{"formula": "Na₂Nb₄O₁₁", "sg": "R3̄c", "xc": "HSE06 hybrid DFT", "calculated least direct gap [eV]": 4.35, "calculated band gap with spin-orbit coupling [eV]": 4.13, "observed": "Na2Nb4O11 (C2/c): band gap 3.6 eV (powder)"}
{"formula": "Rh8Ge", "sg": "I4/mmm", "case": "-1.5% biaxial strain in the (110) plane", "xc": "CHGNet 0.3.0 (machine-learned potential)", "energy relative to the unstrained cell [meV/atom]": 2.875, "mean in-plane stress, positive in tension [GPa]": -2.327}
{"formula": "Nb₃Te₀.₂₅Ga₀.₇₅", "sg": "Pm3̄n", "case": "chemically disordered alloy", "xc": "r2SCAN meta-GGA", "volume [Å³/atom]": 17.5}
{"formula": "PtTeSe₄", "sg": "C2/m", "case": "niobium replacing tellurium (Nb_{Te})", "xc": "HSE06 hybrid DFT", "remark": "further charges may be stable", "transition level above valence band (+1/-1) [eV]": 0.35, "transition level below conduction band (+1/-1) [eV]": 0.07}
{"formula": "La₃Ru₂Ge₃", "sg": "C2/m", "case": "+2% (010) biaxial strain, out-of-plane dimension fixed", "xc": "HSE06 hybrid DFT", "calculated band gap [eV]": 0.00}
{"formula": "Tl2Ni3S4", "sg": "Fmmm", "xc": "r2SCAN meta-GGA", "formation energy [eV/atom]": -0.48}
{"formula": "Er5Co2Te2", "sg": "Cmcm", "xc": "r2SCAN meta-GGA", "net moment without 4f moments [μB per formula unit]": 0.07, "magnetisation without 4f moments [T]": 0.004, "spin polarisation at Fermi level percent without 4f moments": 6}
{"formula": "Zr₃Ge(110) on a CaZnF₄(001) substrate", "xc": "r2SCAN+rVV10", "shortest distance across [Å]": 2.19, "interface dipole [eV]": -0.07}